- CeTh (space group P4/nmm): r2SCAN meta-GGA volume per atom 30.1 Å³ per atom
- CsCl-type RbCl: PBE+D3(BJ) volume per atom 30.4 Å³ per atom [measured: RbCl (Fm-3m): volume 35.63 Å³/atom (diffraction)]
- Rb2NbSCl5 (space group I4mm): r2SCANh volume per atom 28.6 Å³ per atom
- (POBr3)2(Br2) (space group P-1): r2SCAN+D4 volume per atom 32.2 Å³ per atom
- KOs2O5F (space group I4_1md): r2SCAN+rVV10 volume per atom 14.6 Å³ per atom
- Rb2MnBr4 (space group P4/mmm): r2SCAN+U volume per atom 39.5 Å³ per atom
- TiTaRe2 (space group P4mm): DFT (PBEsol) volume per atom 15.4 Å³ per atom
- SrPt3P (space group P4/nmm): r2SCAN meta-GGA volume per atom 18.4 Å³ per atom
- MoB3 (space group R-3m): r2SCAN meta-GGA volume per atom 8.4 Å³ per atom
- In2HfWO8 (space group P2): r2SCANh volume per atom 12.2 Å³ per atom
- Ti2AlN MAX phase, pressurized to 10 GPa: PET-OMAD-S (machine-learned potential) volume per atom 12.1 Å³ per atom
- sphalerite ZnTe, +3% biaxial strain parallel to (001): DFT (PBE) volume per atom 30.3 Å³ per atom [measured: unstrained ZnTe (F-43m): volume 28.08 Å³/atom (diffraction)]